Simulation summary

LiAgFeF6 [No. 7] / r2SCAN / highest magnetic moment on any atom 3.91 Bohr magnetons / spontaneous magnetization 0.43 T / energetic preference for ferromagnetism over the lowest-lying alternative ordering 4 meV per magnetic atom
CaF2 [Fm-3m] / PET-OMAD-S (machine-learned potential) (remark: without LO-TO splitting) / ω_max(Γ) 317 cm-1; vs observed: highest zone-centre phonon 323 cm⁻¹ (fluorite, single crystal, 300 K, Raman spectroscopy)
H-phase Ti2AlC, -1% (0001) biaxial strain / PBEsol / atomic volume 13.4 A^3/atom
Mg dopant in Al5Ga31N36 / HSE06 with charge correction, and PBE+U band edges corrected to HSE06 / defect energy level relative to the valence band maximum 0.4066 eV / PL emission energy 2.86 eV
Li2AgIn [No. 216] / r2SCAN / crystal density 5.62 g/cm³ / E_hull (compound itself excluded from the hull) -6 meV/atom / cohesive energy of the solid 2.42 eV atom⁻¹ / density of states at the Fermi level 0.31 per eV per atom
RbCoCl3 [Pm-3m] / r2SCAN+U fit to orders / spin-wave bandwidth from exchange constants fitted to magnetic orderings 48 meV / Curie–Weiss temperature Θ_CW from exchange parameters fitted to magnetic orderings -335 K / spin-wave velocity v_sw from exchange constants fitted to different magnetic orders 20.7 km/s / molecular-field Néel point (fit to ordered spin states) 277 K
LiNbWO6 [No. 146] / HSE06 / calculated minimum direct band gap 4.49 eV / calculated band gap with SOC 4.33 eV
PtCu3 [No. 221], under an applied pressure of 3 GPa / PBEsol / Voigt–Reuss–Hill shear modulus 65.60 GPa / E_Hill 178.4 GPa / elastic tensor component C11 260.0 GPa / elastic tensor component C12 187.5 GPa / elastic tensor component C44 97.55 GPa / ν_H 0.360